Calculated properties

[r2SCAN] CuErSrS3 [Cmcm]: K/G = 3.27, longitudinal elastic wave velocity (v_l) = 4.04 km s⁻¹, transverse sound velocity = 1.88 km s⁻¹, average speed of sound = 2.12 km s⁻¹, θ_Debye = 228 K, minimum phonon thermal conductivity = 0.56 W m⁻¹ K⁻¹
[HSE06] WZ indium phosphide, +1.5% uniaxial deformation along [1-100]: calculated energy band gap = 1.39 eV [experiment: InP (P63mc): band gap 1.42 eV (nanostructure, 300 K, photoluminescence)]
[r²SCAN+rVV10] LiGaSe2 [Pna21]: D_calc = 4.22 g/cc, decomposition energy ΔE_d (compound minus competing phases) = -73 meV/atom, crystal binding energy relative to isolated atoms = 3.55 eV atom⁻¹ [experiment: density 4.24 g/cm³ (single crystal, calculated from X-ray cell)]
[r²SCAN + spin-orbit coupling] TiGeTe6 [C2/m] (remark: The undoped crystal's own electrons and holes change the coefficient by 10 μV/K or more up to 10¹⁹ per cm³ at 600 K and up to 10²⁰ at 900 K, and the second set's often at heavier doping and lower temperature too. Those values, of which some even have their sign reversed, hang on the gap, and on giving electrons and holes the same relaxation time. r2SCAN usually makes a gap too narrow. HSE06 gives these bands a gap of 0.48 eV): undoped Seebeck coefficient at room temperature in the density-of-states scattering model = -352 μV K⁻¹, undoped Seebeck coefficient at 600 K in the density-of-states scattering model = -112 μV K⁻¹, undoped Seebeck coefficient at 900 K in the density-of-states scattering model = -27 μV K⁻¹
[r2SCAN] Rb2Mg(SO4)2·6H2O [P2_1/c]: rubidium electric field gradient (V_zz) = 1.39 ×10²¹ V/m², η_Q(Rb) = 0.94, Rb NQCC (absolute value) = 4.49 MHz, highest-frequency Rb NQR line = 2.55 MHz, magnesium electric field gradient (V_zz) = -0.97 ×10²¹ V/m², η_Q(Mg) = 0.50
[r²SCAN+rVV10 shifted to the HSE06 gap] C11H10MoNO4Pt [P-1]: n (λ = 589 nm, E at 39° to b) = 2.12, index of refraction at 589 nm along a principal axis tilted 20° from a = 2.27, principal refractive index at 589 nm (axis inclined 44° to c) = 2.79
[r2SCAN] YScP [I4/mmm]: C11 = 146 GPa, C12 = 53.1 GPa, C13 = 48.8 GPa, C33 = 169 GPa, C44 = 61.0 GPa, C66 = 66.4 GPa
[HSE06] WLaCaLiO6 [Pc]: calculated energy band gap = 4.71 eV
[r²SCAN+rVV10] MoO2(101) (P4_2/mnm) grown on ScPd3(111) (Pm-3m): work of separation = 2.66 J/m², shortest nearest-neighbor distance across the interface = 2.04 Å
[r2SCAN] AlRhCoY2 [Imm2]: C11 = 154 GPa, C12 = 81.8 GPa, C13 = 80.9 GPa, C22 = 137 GPa, C23 = 43.4 GPa, C33 = 152 GPa
[r2SCAN] AuPd6Fe [P4/mmm]: imaginary part of the interband dielectric function at 3 eV = 11, imaginary part of the interband dielectric function at 5 eV = 5.0
[DD-RSH-CAM] Sr3Al3Ge2SbO14 [P321], Li on Sr's site (remark: further charges may be stable): acceptor level (0/-1) above E_v = 2.80 eV, acceptor level (0/-1) below E_c = 4.80 eV